W3Mo3Al2 (Pmm2) was studied in r2SCAN, where its cell parameter a equals 4.924 angstrom, its cell parameter along the b axis equals 4.991 angstrom, its unit cell dimension c equals 4.960 angstrom, its density equals 12.17 g/cm3 and its mean nearest-neighbor separation equals 2.547 angstrom.
Se incorporated on the Br sublattice (Se_Br) (2-fold site) in RbLaTl2Br6 (R3) (16.7% Se doping) was studied in HSE06, where its cell parameter a equals 8.041 angstrom, its unit cell dimension c equals 22.36 angstrom, its mean dopant–nearest-neighbour distance equals 2.789 angstrom and its relative change in volume per atom equals -4.258 %.
Within r2SCAN, Cr3WB4 (Pc) (+2.4% biaxial strain in the (001) plane) is found to have a cell parameter a of 4.301 angstrom, a cell parameter along the b axis of 4.301 angstrom, a unit cell dimension c of 8.185 angstrom, a density of 8.710 g/cm3, a mean nearest-neighbor separation of 2.019 angstrom and a shortest W–X distance (X in the first shell) of 2.250 angstrom.
WRu3CoSi5 (P4mm) (under biaxial strain of -1.2% in the (001) plane) was studied in r2SCAN, where its cell parameter a equals 2.876 angstrom, its unit cell dimension c equals 14.66 angstrom, its density equals 9.396 g/cm3, its mean nearest-neighbor separation equals 2.488 angstrom, its shortest Ru–X distance (X in the first shell) equals 2.507 angstrom and its longest Ru bond length in the first coordination shell equals 3.099 angstrom.
Mg2CdZnTe4 (R3m) was studied in HSE06, where its cell parameter a equals 4.526 angstrom, its unit cell dimension c equals 44.56 angstrom, its density equals 4.643 g/cm3, its mean nearest-neighbor separation equals 2.754 angstrom and its shortest interatomic contact equals 2.669 angstrom.
NiCuZnAl (P4mm) was studied in r2SCAN, where its cell parameter a equals 2.893 angstrom, its unit cell dimension c equals 5.806 angstrom, its density equals 7.335 g/cm3, its mean nearest-neighbor separation equals 2.480 angstrom and its shortest interatomic contact equals 2.437 angstrom.
Within r2SCAN, Cu3Ni3Sn2 (Pm) (-2.4% biaxial strain in the (010) plane) is found to have a cell parameter a of 4.570 angstrom, a cell parameter along the b axis of 4.374 angstrom, a unit cell dimension c of 5.141 angstrom, a density of 9.762 g/cm3, a mean nearest-neighbor separation of 2.546 angstrom and a shortest Cu–X distance (X in the first shell) of 2.532 angstrom.
Within PBEsol, Mn3Fe3Pt2Ni2 (P4mm) (external pressure of 1.5 GPa) is found to have a cell parameter a of 2.710 angstrom, a unit cell dimension c of 16.52 angstrom, a density of 11.50 g/cm3, a mean nearest-neighbor separation of 2.481 angstrom, a shortest Pt–X distance (X in the first shell) of 2.620 angstrom and a longest Pt bond length in the first coordination shell of 2.710 angstrom.
Pb incorporated on the Mg sublattice (Pb_Mg) in MgPd4Zn3 (P4/mmm) (12.5% Pb doping) was studied in r2SCAN, where its cell parameter a equals 4.128 angstrom, its unit cell dimension c equals 6.782 angstrom, its average nearest-neighbor distance at the 12-coordinate dopant site equals 2.839 angstrom and its relative change in volume per atom equals 1.084 %.
Within AM05, HfMo2 (Fd-3m) is found to have a cell parameter a of 7.482 angstrom. In the lab, it shows a = 7.545 Å (diffraction).
Within r2SCAN, W3Si2 (P4/mbm) (under biaxial strain of -2% in the (001) plane) is found to have a cell parameter a of 6.432 angstrom, a unit cell dimension c of 3.401 angstrom, a density of 14.35 g/cm3, a mean nearest-neighbor separation of 2.476 angstrom, a shortest W–X distance (X in the first shell) of 2.512 angstrom and a longest W bond length in the first coordination shell of 2.556 angstrom.
Mo2Cr3Fe (R-3m) (at 12 GPa) was studied in r2SCAN, where its cell parameter a equals 4.632 angstrom, its unit cell dimension c equals 11.72 angstrom, its density equals 9.231 g/cm3, its mean nearest-neighbor separation equals 2.460 angstrom, its shortest Cr–X distance (X in the first shell) equals 2.316 angstrom and its longest Cr bond length in the first coordination shell equals 2.368 angstrom.